First-principles data

Calculations on NaLiCa2Lu2Si2O8F4 (I4_1/acd) with an estimate of Ce³⁺'s light (PBEsol ΔSCF and a learned potential's force constants, scaled to measurement) yield an est. Ce(III) 5d-to-4f transition energy in emission of 2.95 eV.